Formula & Space group & System & Theory & Remark & Result \\
\hline
AlSiS3 & P-31m, #162 & - & r2SCAN+rVV10 & - & square root of the per-axis mean-square displacement (MSD) of Al at 0 K 0.054 angstrom; square root of the per-axis mean-square displacement (MSD) of Si at 0 K 0.048 angstrom; square root of the per-axis mean-square displacement (MSD) of S at 0 K 0.050 angstrom \\
scheelite-type ZrSiO4 & - & electron transport & HSE06 with spin–orbit coupling & The electrons are so heavy that they may hop rather than move in bands, which the calculation assumes & Seebeck coefficient at 300 K and a carrier concentration of 1e+18 cm⁻³ -801 uV/K; Seebeck coefficient at 300 K and a carrier concentration of 1e+19 cm⁻³ -603 uV/K; Seebeck coefficient at 300 K and a carrier concentration of 1e+20 cm⁻³ -404 uV/K; Seebeck coefficient at 300 K and a carrier concentration of 1e+21 cm⁻³ -204 uV/K \\
orthorhombic YGe3(001)/cubic germanium(111) & - & - & r2SCAN+rVV10 & - & shortest interatomic distance across the interface 2.45 angstrom; interface dipole potential -0.70 eV \\
SnAsO4F & Pnma, #62 & hole carriers & HSE06 with spin–orbit coupling & - & Seebeck coefficient at 900 K and a carrier concentration of 1e+18 cm⁻³ 802 uV/K; Seebeck coefficient at 900 K and a carrier concentration of 1e+19 cm⁻³ 603 uV/K; Seebeck coefficient at 900 K and a carrier concentration of 1e+20 cm⁻³ 405 uV/K; Seebeck coefficient at 900 K and a carrier concentration of 1e+21 cm⁻³ 210 uV/K \\
SrMg3C4O12 & R32, #155 & - & r²SCAN & signs depend on the cell's orientation & piezoelectric matrix element e11 (stress-charge form) 0.47 C/m2; piezoelectric matrix element e14 (stress-charge form) -0.20 C/m2 \\
La2O4 & C2/m, #12 & - & r²SCAN & - & square root of the per-axis mean-square displacement (MSD) of La at 298 K 0.068 angstrom; square root of the per-axis mean-square displacement (MSD) of O at 298 K 0.092 angstrom \\
Hf3Te2 & I4/mmm, #139 & - & r2SCAN+D4 & - & K_0 50 GPa \\
SnNbSb & Fmmm, #69 & - & r²SCAN & metallic, and in good metals electrons carry most of the heat & K/μ 1.53; speed of longitudinal sound waves 5.04 km s⁻¹; transverse sound velocity 2.98 km s⁻¹; average sound velocity 3.30 km s⁻¹; Debye temperature θ_D 350 K; κ_min 0.78 W/mK \\
amorphous zirconium hafnium oxide (Hf/(Zr+Hf) = 0.06) & - & - & r2SCAN+rVV10 & a learned potential made the glass & c_v (harmonic, 500 K) 0.521 J g⁻¹ K⁻¹; c_v (harmonic, 600 K) 0.538 J g⁻¹ K⁻¹ \\
SnThK2SeS3 & Pm, #6 & - & r²SCAN & - & crystallographic density D_x 4.324 g/cm³; ⟨d_NN⟩ 2.921 angstrom; a-axis lattice constant 7.425 angstrom; b lattice parameter 4.267 angstrom; unit-cell edge length c 7.712 angstrom; conventional-cell β 108.3 degrees \\
SrZrB2O6 & R-3, #148 & pH: 7 & a Pourbaix diagram (r2SCAN, with tabulated energies of ions and oxides) & - & energy above the Pourbaix hull at pH = 7 and E = 1.23 V 0.12 eV atom⁻¹; proportion of atoms other than O and H forming aqueous or gaseous species at 1.23 V and pH 7 75 %; volume ratio of oxygen-containing solid products to the parent phase at pH 7 and 1.23 V 0.3 \\
CoFeSb & F-43m, #216 & - & r²SCAN & - & V/N 16 Å^3/atom \\
Bi2AuTe & R-3m, #166 & - & r2SCAN+rVV10 & - & density of states at the Fermi energy 0.54 per eV per atom \\
Ni3MoO10Te2 & P212121, #19 & - & r2SCAN+U shifted to the HSE06 gap & - & n (E ∥ a, λ = 589 nm) 2.14; refractive index at 589 nm for light polarized along b 2.10; real part of the refractive index for E ∥ c at 589 nm 2.06 \\
Sc2Mn2Ni3Rh & Fmmm & - & PBEsol+DMFT & - & maximum dynamically screened moment of a d shell in the paramagnetic state 3.634 Bohr magnetons; largest equal-time local magnetic moment of any d shell 3.768 Bohr magnetons \\
RbNa2Cd2F7 & I4/mmm & - & r²SCAN & - & E_above_hull 26 meV/atom; cohesive energy 3.64 eV atom⁻¹; crystallographic density D_x 4.38 g/cm³ \\